Simulation summary

According to DFT (PBEsol), Ag has a lattice constant a of 4.053 Å, a density of 10.76 g/cm³ and a mean distance to the nearest neighbour of 2.866 Å. In experiments on it, a = 4.08 Å (photographic X-ray diffraction) and the density is 10.5 g/cm³ (pure).

According to DFT (PBEsol), wurtzite CdTe in P6$_3$mc (-3% biaxial strain parallel to (0001)) has a hole mass (harmonic mean over directions) of 0.165 m_e, an energy relative to the unstrained cell of 14.75 meV/atom and a mean in-plane stress, positive in tension of -2.353 GPa. Experimentally, unstrained CdTe (F-43m) has a hole mass of 0.72 m_e.

According to PET-OMat-S (machine-learned potential), the (100) face of monoclinic Ti$_3$Ta$_2$NbC$_6$ in C2/m (t$_{film}$ = 9.3 Å) has a surface energy of 3.30 J/m².

At the DFT (r2SCAN) level, tetragonal RbF$_2$ in I4/mmm (remark: the magnetic order is undecided) shows a largest atomic moment of 0.48 μB, a magnetisation of 0.00 T and a lead of parallel spins over the best other order of 0.0 meV per magnetic atom.

At the DFT (r2SCAN) level, hexagonal Mg$_3$Hf$_4$Al$_6$ in P6/mmm shows a volume of 19.2 Å³ per atom.

According to r2SCAN with independent particles and G0W0's gap, where absorption reaches 1 per μm, orthorhombic LaWN$_3$ in Pna2$_1$ (gap: G0W0, wavelength: 589, thickness: 500) (remark: 0.33 eV above the gap) has a photon energy at which absorption reaches 1 per μm of 1.73 eV.

At the DFT (PBE) level, Cd4TeS3 in P-43m shows an energy of mixing from CdTe and CdS in the F-43m structure of 31.22 meV/atom.

At the vdW-DF level, a 2D sheet of 6H-CdI$_2$ in P-3m1 (1L) shows a cleavage energy of 0.20 J/m².

According to hybrid DFT (HSE06), zincblende BP in F-43m has an electronic permittivity of 8.35, a lowest optical vibration at Γ of 843 cm⁻¹ and a highest vibration at Γ, with the longitudinal shift of 847 cm⁻¹. Measurements on it find an electronic permittivity of 8.2 (zinc-blende).

According to DFT (PBEsol), body-centered tetragonal In ((110) plane strained biaxially by +1.5%, remaining dimensions unchanged) has a density of states within about 0.2 eV of the Fermi level of 0.452 states/eV per atom, a mean Fermi velocity of 14.84 10⁵ m/s, a Drude plasma energy (mean over directions) of 10.40 eV, a resistivity times mean free path, ρλ (mean over directions) of 7.260 10⁻¹⁶ Ω m² and a mean in-plane stress, positive in tension of 1.385 GPa. Measurements on unstrained In (I4/mmm) find a plasma energy of 10.9 eV (unrestricted Drude plus two-Lorentz fit).

According to r2SCAN+D4, a 2D sheet of gamma-GaSe in R3m (3 monolayers) has a cleavage energy of 0.24 J/m².

At the r2SCAN+rVV10 level, Mn3Rh4Bi in Im-3m shows a density of 10.80 g/cm³, an energy above competing phases of 29 meV/atom, a cohesive energy of 4.87 eV/atom and a states at Fermi level of 0.19 per eV per atom.

According to r2SCAN+U, tetragonal FeCl$_2$ in I-42d has a density of 2.60 g/cm³. In experiments on FeCl2 (CdCl2 type, R-3m), the density is 3.16 g/cm³ (artificial material).

At the DFT (PBEsol) level, monoclinic MgZnSi$_2$N$_4$ in Pc shows a hole mass (harmonic mean over directions) of 1.138 m_e.

At the hybrid DFT (HSE06) level, monoclinic KAg$_3$Se$_2$ in C2/m shows a calculated least direct gap of 0.85 eV, a density of 5.79 g/cm³ and an energy above competing phases of -7 meV/atom.

According to DFT (PBEsol), α-BeSO$_4$ (uniaxially strained by -2% along [110]) has a static permittivity of 4.4.